Computed values

YBe3As3 (R-3) | r²SCAN | volume: 17.9 Å³ per atom
LuAuGe (P6_3mc), (0001) in-plane biaxial strain of +3% | r²SCAN | volume: 20.7 Å³ per atom [experiment: unstrained LuAuGe (P63mc): volume 19.68 Å³/atom (diffraction)]